First-principles data

C5H3N3 in P212121 was studied in r2SCAN+rVV10, where its mean atomic volume equals 10.6 Å3/atom. In the lab, C5H3N3 (P212121) shows a volume of 11.79 Å³/atom (295 K, diffraction).